Within r²SCAN, NiIrS4 (space group P21/c, monoclinic) is found to have a mean atomic volume of 15.5 Å³ per atom. Within r²SCAN, TiSb (space group P213, cubic) is found to have an enthalpy of formation of -0.53 eV atom⁻¹. In experiments on TiSb (P63/mmc), the formation enthalpy is -127 kJ/mol (at 298 K, by direct synthesis calorimetry). Within r²SCAN shifted to the HSE06 gap, Nb3Cl7 (space group Cmce, orthorhombic) is found to have a calculated offset of the absorption onset above the band gap of 0.01 eV, a direct-transition absorption onset at α = 10 × 10⁴ cm⁻¹ of 1.46 eV, a coefficient of direct absorption for 589 nm light of 0.21 per μm and an ideal solar conversion efficiency of a 0.5 micron thick PV cell without phonon-assisted absorption of 24.3 %. Within r²SCAN, Co3S4 (space group Fd-3m) is found to have a calculated electronic band gap of 0.48 eV.